DFT results

NP$_{3}$S$_{4}$Sc$_{8}$ (R$\bar{3}$m) was studied in DFT (r2SCAN), where its bare intraband plasma frequency ħω_p equals 3.78 eV, its lowest unscreened intraband plasma energy over electric-field directions equals 3.38 eV, its lowest-energy plasmon equals 18.57 eV, its solar absorptance α$_{s}$ (opaque) equals 57 %, its visible light transmittance of a 10 nm film equals 60 % and its bandwidth of hyperbolic dispersion equals 0.00 eV.
Within DFT (PBEsol), bismuth orthovanadate (I4$_{1}$/acd) is found to have a computed band gap of 2.77 eV.
Within DFT (r2SCAN), Co$_{2}$FeMn (P4/mmm) is found to have a m(Mn) of 3.25 μ_B, a m(Fe) of 2.96 μ_B and a m(Co) of 1.74 μ_B.
Within DFT (r2SCAN), SrCu4Au8 (I4/mmm) is found to have a N_4d(E$_{F}$) of Sr in states/(eV·Sr atom) of 0.25, a N_3d(E$_{F}$) of Cu in states/(eV·Cu atom) of 0.097 and a N_5d(E$_{F}$) of Au in states/(eV·Au atom) of 0.065.
BN(0001) (P6$_{3}$/mmc) on KHoS$_{2}$(0001) (R$\bar{3}$m) was studied in r²SCAN+rVV10, where its work of separation (WoS) equals 0.178 J m⁻², its shortest interatomic distance across the interface equals 3.27 Å and its interfacial dipole energy equals 0.167 eV.
Au$_{2}$Lu (I4/mmm) was studied in DFT (r2SCAN), where its highest lattice vibrational frequency equals 148 cm^-1, its phonon band center equals 90 cm^-1, its Θ$_{D}$ from the first moment of the phonon DOS equals 173 K, its largest phonon band gap equals 0 cm^-1, its ZPVE equals 16.8 meV per atom and its c$_{v}$ at 298 K equals 0.129 J g⁻¹ K⁻¹.
Within r²SCAN+rVV10 shifted to the HSE06 gap, WOF4 (I4) is found to have an ordinary index n$_{o}$ at 589 nm (E ⊥ c) of 1.71 and a real part of the refractive index for E ∥ c at 589 nm of 1.86.
Within DFT (r2SCAN), Sr2PdGa2 (C2/m) is found to have a density of states at the Fermi level of 0.60 per eV per atom.
Within r²SCAN+rVV10, C6H6N2O (P21/c) is found to have a mean atomic volume of 8.9 Å^3/atom. Experimentally, it has a volume of 10.04 Å³/atom (300 K, diffraction).
GaScTe$_{2}$ (R$\bar{3}$m) was studied in r²SCAN+rVV10, where its DOS(E$_{F}$) (with SOC) equals 0.13 per eV per atom.
N on O's site in Ca2Zr3O8 (C2/m) (site 4i at 0.1 0 0.41) was studied in r²SCAN with HSE06 band edges, where its zero-phonon line energy E$_{ZPL}$ for capture of an electron by the defect with charge 0 equals 3.32 eV, its structural relaxation energy after a defect of charge 0 captures an electron equals 1.33 eV, its average phonon energy for electron capture in charge state 0 equals 58 meV, its lower limit of the Huang-Rhys parameter for electron capture at q = 0 equals 23.1 and its PL peak position for radiative electron capture by the 0 charge state equals 1.99 eV.
Within r²SCAN+rVV10, AgBiSn$_{2}$Te$_{4}$ (P2/m) is found to have a real part of the relative permittivity at 633 nm of -9.4 and an Im(ε) at 633 nm of 31.
Within HSE06+SOC, BiInNi$_{2}$Zr$_{2}$ (I$\bar{4}$2d) is found to have a relaxation-time-normalized electrical conductivity of the undoped crystal at room temperature of 0.00027 ×10¹⁸ per Ω m s, a relaxation-time-normalized electrical conductivity of the undoped crystal at 600 K of 0.10 ×10¹⁸ per Ω m s and a relaxation-time-normalized electrical conductivity of the undoped crystal at 900 K of 0.94 ×10¹⁸ per Ω m s.
Within r²SCAN+rVV10, Ba$_{3}$Hf$_{2}$S$_{7}$ (Cmmm) is found to have an effective mass of holes in the a direction of 0.93 m_e, a hole effective mass along the b axis of 1.4 m_e and a c-axis hole effective mass of 42 m_e.
Within DFT (r2SCAN), CaF$_{6}$Ge (P312) is found to have a germanium 4s occupation number per atom of 0.5, a band center ε_4s − E$_{VBM}$ of occupied Ge states of -6.18 eV, a germanium 4p occupation number per atom of 0.7, a band center ε_4p − E$_{VBM}$ of occupied Ge states of -3.46 eV, a fluorine 2p occupation number per atom of 5.6 and a band center ε_2p − E$_{VBM}$ of occupied F states of -1.31 eV.
Within r²SCAN+rVV10 with HSE06 band edges, a vacant mercury site (Va$_{Hg}$) in HgMg$_{3}$Te$_{4}$ (P$\bar{4}$3m) is found to have a zero-phonon line energy E$_{ZPL}$ for capture of an electron by the defect with charge -1 of 0.87 eV, a structural relaxation energy after a defect of charge -1 captures an electron of 0.35 eV, an average phonon energy for electron capture in charge state -1 of 23 meV, a lower limit of the Huang-Rhys parameter for electron capture at q = -1 of 15.4, a classical barrier for nonradiative electron capture in the -1 charge state of 0.19 eV and a PL peak position for radiative electron capture by the -1 charge state of 0.52 eV.
Within DD-r²SCANH+SOC, Cl$_{6}$In$_{2}$Pb (R3) is found to have a computed min. direct gap of 4.385 eV.
Within DFT (PBEsol), IrCuSi2 (C2/c) is found to have a mean atomic volume of 14.1 Å^3/atom.
Within DFT (r2SCAN), AlAu$_{6}$Zr$_{2}$ (C2/m) is found to have a compression modulus of 152 GPa.
Within r²SCAN+U+rVV10, Cr$_{2}$MnO$_{8}$ (P$\bar{3}$) is found to have a conduction-band density-of-states effective mass of 9.3 m_e, a N$_{c}$ at room temperature of 7.2e+20 cm^-3, a gap to the next-higher conduction band in the same spin channel of 0.00 eV, a separation between the spin-up and spin-down conduction band minima of 0.33 eV, a valence-band hole effective mass of 4.6 m_e and a DOS effective mass m*$_{DOS}$ (holes) of 7.7 m_e.
Within DFT (PBEsol), Fe5Pt3 (I4/mmm) is found to have a polycrystalline transverse sound velocity of 2.331 km/s and a θ$_{D}$ from the mean sound velocity of 331.8 K.
Within MACE-MPA-0 (machine-learned potential), AlGa$_{3}$NPSb$_{2}$ (Pm) (remark: doubtful: it relaxed to a cell whose proportions differ from the given one's by over 8%) is found to have a compression modulus of 60 GPa.
Cr$_{2}$F$_{14}$Mg$_{2}$Na (C2/m) was studied in r²SCAN+U, where its weight fraction released as F$_{2}$ in the first step equals 4.3 %.
AlGd (Pbcm) was studied in DFT (PBEsol), where its electron-phonon mass enhancement parameter λ of minority-spin carriers equals 0.52 and its transport e-ph coupling strength of minority-spin electrons equals 0.51.